DFT results

When Er3O2F5 (space group Pnma) is calculated with r²SCAN, the isochoric heat capacity (50 K) is 38 J/(mol K), the isochoric heat capacity (100 K) is 99 J/(mol K), the isochoric heat capacity (200 K) is 175 J/(mol K), the isochoric heat capacity (298 K) is 209 J/(mol K), the isochoric heat capacity (600 K) is 238 J/(mol K) and the isochoric heat capacity (1000 K) is 245 J/(mol K).
When K₂CaSi₂O₈C (space group P6₃22, no. 182) is calculated with r²SCAN, the isochoric heat capacity (50 K) is 48 J/(mol K), the isochoric heat capacity (100 K) is 119 J/(mol K), the isochoric heat capacity (200 K) is 195 J/(mol K), the isochoric heat capacity (298 K) is 237 J/(mol K), the isochoric heat capacity (600 K) is 301 J/(mol K) and the isochoric heat capacity (1000 K) is 329 J/(mol K).
We ran r²SCAN on Mg5Pd10Si16 (space group F-43m) and found that its isochoric heat capacity (50 K) is 136 J/(mol K), its isochoric heat capacity (100 K) is 375 J/(mol K), its isochoric heat capacity (200 K) is 608 J/(mol K), its isochoric heat capacity (298 K) is 688 J/(mol K), its isochoric heat capacity (600 K) is 750 J/(mol K) and its isochoric heat capacity (1000 K) is 766 J/(mol K).
When CrPdSbO₆ (space group P4₂nm, no. 102) is calculated with r²SCAN+U, the isochoric heat capacity (50 K) is 13.5 J/(mol K), the isochoric heat capacity (100 K) is 54.0 J/(mol K), the isochoric heat capacity (200 K) is 119.7 J/(mol K), the isochoric heat capacity (298 K) is 159.3 J/(mol K), the isochoric heat capacity (600 K) is 203.4 J/(mol K) and the isochoric heat capacity (1000 K) is 216.0 J/(mol K).
When the calcium zinc cobalt fluoride CaZnCoF₆ (space group P3̄1c, no. 163) is calculated with r²SCAN+U, the isochoric heat capacity (50 K) is 35.1 J/(mol K), the isochoric heat capacity (100 K) is 94.5 J/(mol K), the isochoric heat capacity (200 K) is 167.4 J/(mol K), the isochoric heat capacity (298 K) is 194.4 J/(mol K), the isochoric heat capacity (600 K) is 216.0 J/(mol K) and the isochoric heat capacity (1000 K) is 221.4 J/(mol K).
We ran r²SCAN on RuAsP (space group Pmn21) and found that its isochoric heat capacity (50 K) is 7.8 J/(mol K), its isochoric heat capacity (100 K) is 30.0 J/(mol K), its isochoric heat capacity (200 K) is 55.8 J/(mol K), its isochoric heat capacity (298 K) is 65.1 J/(mol K), its isochoric heat capacity (600 K) is 72.3 J/(mol K) and its isochoric heat capacity (1000 K) is 73.8 J/(mol K).
When Ga2Se2S (space group Imm2) is calculated with r²SCAN+rVV10, the isochoric heat capacity (50 K) is 37.5 J/(mol K), the isochoric heat capacity (100 K) is 74.5 J/(mol K), the isochoric heat capacity (200 K) is 105.5 J/(mol K), the isochoric heat capacity (298 K) is 115.0 J/(mol K), the isochoric heat capacity (600 K) is 122.0 J/(mol K) and the isochoric heat capacity (1000 K) is 124.0 J/(mol K).
Experiment gives MgV2O6 (C2/m) a heat capacity of 39.47 cal/(mol K) (298 K). We ran r²SCAN on magnesium metavanadate (MgV₂O₆) (space group C2/c, no. 15) and found that its isochoric heat capacity (50 K) is 24.3 J/(mol K), its isochoric heat capacity (100 K) is 68.4 J/(mol K), its isochoric heat capacity (200 K) is 128.7 J/(mol K), its isochoric heat capacity (298 K) is 160.2 J/(mol K), its isochoric heat capacity (600 K) is 201.6 J/(mol K) and its isochoric heat capacity (1000 K) is 215.1 J/(mol K).
We ran r²SCAN on half-Heusler yttrium palladium bismuthide (YPdBi) (space group F4̄3m, no. 216) and found that its isochoric heat capacity (50 K) is 33.6 J/(mol K), its isochoric heat capacity (100 K) is 58.8 J/(mol K), its isochoric heat capacity (200 K) is 70.2 J/(mol K), its isochoric heat capacity (298 K) is 72.6 J/(mol K), its isochoric heat capacity (600 K) is 74.4 J/(mol K) and its isochoric heat capacity (1000 K) is 74.7 J/(mol K).
We ran r²SCAN on titanium aluminum carbide 312 (Ti₃AlC₂) (space group P6₃/mmc, no. 194) and found that its isochoric heat capacity (50 K) is 6.6 J/(mol K), its isochoric heat capacity (100 K) is 36.0 J/(mol K), its isochoric heat capacity (200 K) is 84.6 J/(mol K), its isochoric heat capacity (298 K) is 111.0 J/(mol K), its isochoric heat capacity (600 K) is 137.4 J/(mol K) and its isochoric heat capacity (1000 K) is 145.2 J/(mol K).
When CrMoO3 (space group R-3) is calculated with r²SCAN+U, the isochoric heat capacity (50 K) is 7.0 J/(mol K), the isochoric heat capacity (100 K) is 28.0 J/(mol K), the isochoric heat capacity (200 K) is 68.0 J/(mol K), the isochoric heat capacity (298 K) is 91.5 J/(mol K), the isochoric heat capacity (600 K) is 114.5 J/(mol K) and the isochoric heat capacity (1000 K) is 121.0 J/(mol K).
When the manganese silicide Mn₅Si₂ (space group P4₁2₁2, no. 92) is calculated with r²SCAN, the isochoric heat capacity (50 K) is 25.2 J/(mol K), the isochoric heat capacity (100 K) is 82.6 J/(mol K), the isochoric heat capacity (200 K) is 138.6 J/(mol K), the isochoric heat capacity (298 K) is 156.1 J/(mol K), the isochoric heat capacity (600 K) is 170.1 J/(mol K) and the isochoric heat capacity (1000 K) is 172.9 J/(mol K).
In experiments on YPO4 (I41/amd), the heat capacity is 99.24 J/(mol K) (298.15 K, experimental value quoted from Gavrichev et al. 2010). When YPO4 (space group P21/c) is calculated with r²SCAN, the isochoric heat capacity (50 K) is 12.6 J/(mol K), the isochoric heat capacity (100 K) is 40.2 J/(mol K), the isochoric heat capacity (200 K) is 76.8 J/(mol K), the isochoric heat capacity (298 K) is 99.0 J/(mol K), the isochoric heat capacity (600 K) is 129.6 J/(mol K) and the isochoric heat capacity (1000 K) is 141.6 J/(mol K).
We ran r²SCAN+rVV10 on the yttrium magnesium scandium selenide YMgScSe₄ (space group Imma, no. 74) and found that its isochoric heat capacity (50 K) is 53.9 J/(mol K), its isochoric heat capacity (100 K) is 113.4 J/(mol K), its isochoric heat capacity (200 K) is 154.0 J/(mol K), its isochoric heat capacity (298 K) is 164.5 J/(mol K), its isochoric heat capacity (600 K) is 172.2 J/(mol K) and its isochoric heat capacity (1000 K) is 173.6 J/(mol K).
When potassium erbium double sulfate (KEr(SO₄)₂) (space group P2₁/c, no. 14) is calculated with r²SCAN, the isochoric heat capacity (50 K) is 46 J/(mol K), the isochoric heat capacity (100 K) is 101 J/(mol K), the isochoric heat capacity (200 K) is 161 J/(mol K), the isochoric heat capacity (298 K) is 198 J/(mol K), the isochoric heat capacity (600 K) is 257 J/(mol K) and the isochoric heat capacity (1000 K) is 282 J/(mol K).
When CoBaP₂O₇ (space group P1̄, no. 2) is calculated with r²SCAN+U, the isochoric heat capacity (50 K) is 37 J/(mol K), the isochoric heat capacity (100 K) is 86 J/(mol K), the isochoric heat capacity (200 K) is 146 J/(mol K), the isochoric heat capacity (298 K) is 184 J/(mol K), the isochoric heat capacity (600 K) is 239 J/(mol K) and the isochoric heat capacity (1000 K) is 260 J/(mol K).
As measured, NiTe (P63/mmc) has a heat capacity of 52.6 J/(mol K) (298 K). We ran r²SCAN+rVV10 on nickel(II) telluride (NiTe) (space group R3̄m, no. 166) and found that its isochoric heat capacity (50 K) is 17.2 J/(mol K), its isochoric heat capacity (100 K) is 33.0 J/(mol K), its isochoric heat capacity (200 K) is 44.2 J/(mol K), its isochoric heat capacity (298 K) is 47.2 J/(mol K), its isochoric heat capacity (600 K) is 49.2 J/(mol K) and its isochoric heat capacity (1000 K) is 49.6 J/(mol K).
We ran r²SCAN on PbBa₂B₆O₁₂ (space group R3̄c, no. 167) and found that its isochoric heat capacity (50 K) is 90 J/(mol K), its isochoric heat capacity (100 K) is 170 J/(mol K), its isochoric heat capacity (200 K) is 256 J/(mol K), its isochoric heat capacity (298 K) is 319 J/(mol K), its isochoric heat capacity (600 K) is 430 J/(mol K) and its isochoric heat capacity (1000 K) is 483 J/(mol K).
When Ag (fcc, Fm-3m) is measured, the heat capacity is 25.3 J/(mol K) (293 K). When hcp silver (Ag) is calculated with r²SCAN, the isochoric heat capacity (50 K) is 12.6 J/(mol K), the isochoric heat capacity (100 K) is 20.5 J/(mol K), the isochoric heat capacity (200 K) is 23.7 J/(mol K), the isochoric heat capacity (298 K) is 24.4 J/(mol K), the isochoric heat capacity (600 K) is 24.8 J/(mol K) and the isochoric heat capacity (1000 K) is 24.9 J/(mol K).
When boron thiophosphate (BPS₄) (space group I222, no. 23) is calculated with r²SCAN+rVV10, the isochoric heat capacity (50 K) is 27.6 J/(mol K), the isochoric heat capacity (100 K) is 55.2 J/(mol K), the isochoric heat capacity (200 K) is 93.0 J/(mol K), the isochoric heat capacity (298 K) is 114.6 J/(mol K), the isochoric heat capacity (600 K) is 138.6 J/(mol K) and the isochoric heat capacity (1000 K) is 145.2 J/(mol K).
We ran r²SCAN on the lanthanum indium sulfide La₃InS₆ (space group P2₁2₁2, no. 18) and found that its isochoric heat capacity (50 K) is 69 J/(mol K), its isochoric heat capacity (100 K) is 152 J/(mol K), its isochoric heat capacity (200 K) is 215 J/(mol K), its isochoric heat capacity (298 K) is 233 J/(mol K), its isochoric heat capacity (600 K) is 245 J/(mol K) and its isochoric heat capacity (1000 K) is 248 J/(mol K).
We ran r²SCAN on RuBaSbO₆ (space group P312, no. 149) and found that its isochoric heat capacity (50 K) is 34.2 J/(mol K), its isochoric heat capacity (100 K) is 73.8 J/(mol K), its isochoric heat capacity (200 K) is 134.1 J/(mol K), its isochoric heat capacity (298 K) is 170.1 J/(mol K), its isochoric heat capacity (600 K) is 207.9 J/(mol K) and its isochoric heat capacity (1000 K) is 217.8 J/(mol K).
Experiment gives LaBr3 (P63/m) a heat capacity of 24.429 cal/(mol K) (298 K). We ran r²SCAN+rVV10 on hexagonal lanthanum bromide (LaBr3) and found that its isochoric heat capacity (50 K) is 48.4 J/(mol K), its isochoric heat capacity (100 K) is 80.8 J/(mol K), its isochoric heat capacity (200 K) is 94.4 J/(mol K), its isochoric heat capacity (298 K) is 97.2 J/(mol K), its isochoric heat capacity (600 K) is 99.2 J/(mol K) and its isochoric heat capacity (1000 K) is 99.6 J/(mol K).
We ran r²SCAN on YbCuAl₂ intermetallic (space group R3̄m, no. 166) and found that its isochoric heat capacity (50 K) is 29.2 J/(mol K), its isochoric heat capacity (100 K) is 59.6 J/(mol K), its isochoric heat capacity (200 K) is 84.8 J/(mol K), its isochoric heat capacity (298 K) is 92.4 J/(mol K), its isochoric heat capacity (600 K) is 98.0 J/(mol K) and its isochoric heat capacity (1000 K) is 99.2 J/(mol K).